formula	unit cell volume (measured) [Å³]
Ag2GeO3 (P212121, Z = 4, X-ray powder diffraction)	344.1
PbVO3 (P4mm, Z = 1, single crystal, single-crystal X-ray diffraction)	67.25